Simulation summary

Calculations on VTa2Ba3O9 in P-3m1 with r²SCAN+U yield a magnetic moment of 0.00 μB/atom.

With PET-OMat-S (machine-learned potential), we obtain for WZnN2 in P63mc a lowest optical phonon at the zone centre (negative if imaginary) of 47.26 cm⁻¹.

With hybrid DFT (HSE06), we obtain for Tl4WF6 in P4/mnc a calculated band gap of 0.00 eV.

Calculations on LuOAt in P4/nmm with r²SCAN+rVV10 yield an electron effective mass of 1.60 m_e.

With r²SCAN+rVV10, we obtain for Ba2ZnGeO in P21/m (at 300 K) a lattice thermal conductivity within one 100 nm grain (a) of 0.96 W/(m K), a lattice thermal conductivity within one 100 nm grain (b) of 1.5 W/(m K) and a lattice thermal conductivity within one 100 nm grain (c) of 0.87 W/(m K).

Calculations on ZrTe3 (10-1) [P21/m] on a Nb2GaC (0001) [P63/mmc] substrate with r²SCAN+rVV10 yield a work of separation of 2.71 J/m², a shortest distance across of 2.73 Å and a contact potential of -0.14 eV.

Calculations on V2In2O7 in Fd-3m with r²SCAN+U yield an effective density of valence states at 300 K of 4.5e+20 per cm³, a distance to the next valence band of its spin of 0.00 eV and a distance to the valence top of the other spin of 1.06 eV.

Calculations on Cd_i diffusion in wurtzite CdSe in P63mc (ion charge: 2, path: the easiest that leads in all three directions) with r²SCAN+rVV10 on a learned potential's paths yield a migration barrier in all three directions of 0.38 eV.

With r²SCAN and HSE06, we obtain for Al2MnSe2S2 in C2 a largest shear thickness coupling k2 of 1.1 %, a largest clamped film e31f of 0.25 C/m² and a largest harvesting figure of 0.95 GPa.

Calculations on Ir3WTi4 in I4/mmm with PET-OMat-S (machine-learned potential) yield a lowest optical phonon at the zone centre (negative if imaginary) of 107.3 cm⁻¹.

Calculations on a silicon dopant on an antimony site (SiSb) in Ag3SbSe4 in Pmn21 (at the defect's most favorable μ limit) with r²SCAN+rVV10 with HSE06 band edges yield a formation energy with Fermi level in mid gap of 0.31 eV.

With DFT (r2SCAN), we obtain for Ni9La2Ca in R-3m a field gradient Vzz (Ca) of 3.83 ×10²¹ V/m², a field gradient's asymmetry (Ca) of 0.00, a quadrupole coupling size (Ca) of 3.78 MHz, a highest NQR line (Ca) of 0.810 MHz, a field gradient Vzz (La) of -2.82 ×10²¹ V/m² and a field gradient's asymmetry (La) of 0.00.

Calculations on Nb2Hf2CN2 in Imm2 with r²SCAN+SOC yield a formation energy of -1.19 eV/atom.

With r²SCAN+rVV10, we obtain for VLiCs2S4 in Fddd (calculated at 300 K) a median free path (heat carriers) of 3.9 nm, a median speed (heat carriers) of 1.4 km/s and a median lifetime (heat carriers) of 3.4 ps.

Calculations on Ir3Lu5 in P63/mcm with DFT (r2SCAN) yield a bulk modulus of 104 GPa.

Calculations on a silver dopant on a zirconium site (AgZr) in amorphous O-Zr (33.3 at.% Zr, balance O) with hybrid DFT (HSE06) (remark: this method missed its lab check; a learned potential made the glass) yield a standard deviation over sites of the vertical level above valence band (charge 0 to -1) of 0.59 eV, a standard deviation over sites of the vertical level above valence band (charge -1 to -2) of 0.23 eV, a standard deviation over sites of the vertical level above valence band (charge -2 to -1) of 0.19 eV, a standard deviation over sites of the vertical level above valence band (charge -2 to -3) of 0.23 eV and a standard deviation over sites of the vertical level above valence band (charge -3 to -2) of 0.36 eV.

Calculations on CrAlMgS4 in Imma with DFT (r2SCAN) yield a highest phonon frequency of 443 cm-1, a highest longitudinal phonon frequency at gamma of 434 cm-1, a mean phonon frequency of 264 cm-1, a Debye temperature of the mean phonon frequency of 506 K, a widest phonon gap of 0 cm-1 and a zero point energy of 49.1 meV/atom.

Calculations on Zr5C4O in Immm with DFT (PBEsol) yield an elastic Debye temperature of 695.8 K.

With DFT (r2SCAN), we obtain for the (101) facet of CoGdSi3 in I4mm (Gd termination above Si) a work function of 2.49 eV.

Calculations on KFeCr2O8 in C2/m with r²SCAN+U yield a magnetic moment of 0.00 μB/atom.

With DFT (r2SCAN), we obtain for SnAl4Au3Sr2 in P-4m2 an interband ε2 (3 eV) of 11 and an interband ε2 (5 eV) of 4.7.

With hybrid DFT (HSE06), we obtain for PbLi2P2O7 in R32 a calculated least direct gap of 5.99 eV, a calculated band gap with spin-orbit coupling of 5.28 eV and a calculated least direct gap with spin-orbit coupling of 5.37 eV.

Calculations on TlNbAs2O8 in P-3m1 with r²SCAN shifted to the HSE06 gap yield an onset of direct absorption at 1 per μm of 4.18 eV, a calculated onset above band gap of 0.33 eV, an onset of direct absorption at 10 per μm of 4.93 eV, a direct absorption at 589 nm of 0.00 per μm and an efficiency of an ideal solar cell 0.5 μm thick by direct absorption of 0.0 %.

Calculations on TiVFe4Ge2 in R-3m with DFT (r2SCAN) yield a density of 8.03 g/cm³, an energy above competing phases of 92 meV/atom, a cohesive energy of 4.68 eV/atom and a states at Fermi level of 0.43 per eV per atom.

Calculations on InTlCl6 in C2 with HSE06+D3 yield a calculated band gap of 3.78 eV.

With DFT (r2SCAN), we obtain for the silicon-vacancy pair (SiHf–VHf) in hafnon (HfSiO4) (remark: the host may rearrange around Si_Hf–v_Hf(+1)) a transition level above valence band (+1/0) of 0.20 eV.

Calculations on In2ZnGeO6 in R3 with DFT (r2SCAN) yield a volume of 11.2 Å³/atom.

Calculations on Be2FrBO3F2 in R32 with PET-MAD-S 1.6+D3(BJ) (machine-learned potential) (remark: without LO-TO splitting) yield a highest zone-center phonon of 1243 cm-1.

Calculations on MnPbTl2Br6 in R-3 with r²SCAN+U+rVV10 yield a nearest neighbours (Mn–Br) of 2.67 Å, a nearest neighbours (Pb–Br) of 2.99 Å and a nearest neighbours (Tl–Br) of 3.30 Å.

With r²SCAN+rVV10 shifted to the HSE06 gap, we obtain for 2H-WS2 a refractive index at 589 nm (across c) of 4.23 and a refractive index at 589 nm (along c) of 2.98. Measurements on it find a refractive index of 3.75 (at 1550 nm, in the basal plane, spectroscopic ellipsometry) and a refractive index of 2.44 (layered, uniaxial, at 1550 nm, along c, spectroscopic ellipsometry).

Calculations on RbAgCoBr5 in C2/c with r²SCAN+U+rVV10 yield a nearest neighbours (Co–Br) of 2.40 Å, a nearest neighbours (Ag–Br) of 2.53 Å and a nearest neighbours (Rb–Br) of 3.40 Å.

Calculations on Fe3CoS4 in I-42m with HSE06+D3(BJ) yield a formation energy of -0.03 eV/atom.